DFT results

* corundum-type In2O3 (R-3c): PBEsol (remark: doubtful) static permittivity 12.8
* OsO2 (P42/mnm), at 7.5 GPa: PET-OMAD-S (machine-learned potential) (remark: without LO-TO splitting) top optical phonon 765 cm-1; vs observed: OsO2 (P42/mnm) at ambient pressure: highest zone-centre phonon = 725 cm⁻¹ (single crystal, 295 K, Raman)
* Se5O4 (P2): optB86b-vdW computed band gap 0.78 eV
* NaCaBN2 (I4mm): r2SCAN density 2.52 g/cm³, cohesive energy 4.86 eV/atom
* Cd2AsI (P3m1), 2D sheet, 3 layers: PBE+D3(BJ) cleavage energy 0.30 J/m2
* Ti3AlO (Pm-3m): r2SCAN (remark: the magnetic order is undecided) net moment 0.28 μB/atom
* BaLa2BeO5 (I4/mcm): PBEsol, of the electrons alone, at long wavelengths refractive index 2.199, birefringence 0.087
* ZnIn2Se4 (P3m1): HSE06+D3 volume 25.2 Å³/atom; vs observed: ZnIn2Se4 (I-4): volume = 26.60 Å³/atom (diffraction)
* SnVF8 (C2/m): r2SCAN+rVV10 largest atomic moment 0.76 μB, magnetisation 0.00 T, lead of parallel spins over the best other order -13 meV per magnetic atom
* cristobalite-type BPO4 (I-4), +3% biaxial strain in the (100) plane: HSE06@PBE computed band gap 9.02 eV
* CuPH (P4/nmm): PBEsol density 4.04 g/cm³, states at Fermi level 0.26 per eV per atom
* Sr3NCl3 (Pm-3m): r2SCAN electronic permittivity by r2SCAN 4.14
* Sr2VMoO6 (I4/m): a study of an altermagnet's splitting in HSE06 (with r2SCAN+U's k-mesh correction) (remark: from a coarse k-mesh) mean altermagnetic splitting in HSE06 0.113 eV
* CaFeSi (P4/nmm): r2SCAN density 3.57 g/cm³, energy above competing phases 50 meV/atom, cohesive energy 4.17 eV/atom, states at Fermi level 0.09 per eV per atom
* CoO2H (Pnnm): PBE density 5.46 g/cm³, energy above competing phases 29 meV/atom, cohesive energy 4.40 eV/atom; vs observed: CoO2H (NaHF2 type, R-3m): density = 4.92 g/cm³ (X-ray density, X-ray powder diffraction)
* YZn5 (P6/mmm): PBEsol volume 16.2 Å³/atom; vs observed: volume = 17.00 Å³/atom (diffraction)
* zinc-blende CdTe, +3.6% biaxial strain in the (001) plane: PBEsol hole mass (harmonic mean over directions) 0.103 m_e, shear modulus (Hill average) 13.93 GPa, Young's modulus (Hill average) 37.15 GPa, energy relative to the unstrained cell 10.28 meV/atom, mean in-plane stress, positive in tension 1.313 GPa; vs observed: CdTe (F-43m): Young's modulus = 38.1 GPa (literature aggregate value); unstrained CdTe (F-43m): hole mass = 0.72 mₑ (of the heavy hole), shear modulus = 14.2 GPa
* TiTaCo6 (P4/mmm): EAM (force field) shear modulus (Hill average) 67.95 GPa, Young's modulus (Hill average) 181.6 GPa, elastic constant C11 236.8 GPa, elastic constant C12 167.1 GPa, elastic constant C13 156.9 GPa, elastic constant C33 230.7 GPa
* Li2GaAlO4 (Pc): HSE06 computed least direct gap 6.07 eV
* Hf3In2Ga3 (P-6m2): PW91 energy of formation -0.20 eV/atom
* Pb2CdO2I2 (C2/m): r2SCAN+rVV10 volume 25.4 Å³/atom
* Pd5Ga3 (Pbam): PBEsol, at 300 K with vibrations volume at 300 K with vibrations by PBEsol 14.49 Å³ per atom; vs observed: volume = 14.35 Å³/atom (diffraction)
* Sc3YN (Pm-3m): LDA volume 18.6 Å³/atom
* rock-salt BP: PBE (remark: doubtful: it includes the strain energy of another functional's geometry) energy relative to the zinc blende structure 1093 meV/atom